Simulation summary

Ba6IrSb2 (P21/c)
functional: r2SCAN+rVV10
magnetic moment per atom: 0.11 μ_B/atom

Cs2PdRh2S4 (Fmmm)
functional: r2SCAN+rVV10
magnetic moment per atom: 0.00 μ_B/atom

Ru3Ir2Co2 (R-3m)
functional: r2SCAN+rVV10
magnetic moment per atom: 0.60 μ_B/atom

Pa2SbTe (P63/mmc)
functional: r2SCAN+rVV10
magnetic moment per atom: 0.00 μ_B/atom

CsHg3Cd3GeAs3Se12 (R3)
functional: r2SCAN+rVV10
magnetic moment per atom: 0.00 μ_B/atom

SrCu2S2 (P-3m1)
functional: HSE06
magnetic moment per atom: 0.00 μ_B/atom

CdVCl4 (C2/m)
functional: r2SCAN+U+rVV10
magnetic moment per atom: 0.00 μ_B/atom

ZrSnSe4 (P2/m)
functional: HSEsol
magnetic moment per atom: 0.00 μ_B/atom

Rb3Y3PuO8 (R-3m)
functional: r²SCAN
magnetic moment per atom: 0.27 μ_B/atom

Cu2NpIrO8 (Cmmm)
functional: r2SCAN+U
magnetic moment per atom: 0.00 μ_B/atom

MnFeB2 (Amm2)
functional: HSE06
magnetic moment per atom: 1.27 μ_B/atom
experimental value: MnFeB2 (alloy, Pnma): saturation moment per atom 0.6816 μB (magnetometry)

MgPo (F-43m)
functional: HSE06+D3
magnetic moment per atom: 0.00 μ_B/atom

Zr3Mn2 (C2/c)
functional: r²SCAN
magnetic moment per atom: 0.95 μ_B/atom

Mn6NiBi2 (P-62m)
functional: PBEsol+SOC
remark: not the ground state
magnetic moment per atom: 2.27 μ_B/atom

Hf6Co23 (Fm-3m)
functional: r²SCAN
magnetic moment per atom: 1.15 μ_B/atom
experimental value: saturation moment per atom 0.523 μB (Th6Mn23 type)

Li2MnSnSe4 (I-4), -1.5% biaxial strain in the (001) plane
functional: HSE06
magnetic moment per atom: 0.00 μ_B/atom

Ba2CuOsO6 (I4/m)
functional: HSE06
magnetic moment per atom: 0.30 μ_B/atom

SrPuI6 (C2/c)
functional: r2SCAN+rVV10
magnetic moment per atom: 0.00 μ_B/atom

Pt2NiAgCo8 (P2/m)
functional: optB88-vdW
magnetic moment per atom: 1.22 μ_B/atom

ZrVI6 (P-31m)
functional: r²SCAN
remark: not the ground state
magnetic moment per atom: 0.38 μ_B/atom

Ti2Co7, film, in (001) orientation,, thickness ≈ 12 Å, Cu substituted for the outermost Co
functional: r²SCAN
remark: doubtful
magnetic moment per atom: 0.72 μ_B/atom

Li2PbNpBr8 (P-1)
functional: r2SCAN+U
magnetic moment per atom: 0.25 μ_B/atom

Mn2FeCo (F-43m)
functional: r²SCAN
magnetic moment per atom: 1.08 μ_B/atom

Ba2AlUS6 (Fm-3m)
functional: r²SCAN
magnetic moment per atom: 0.00 μ_B/atom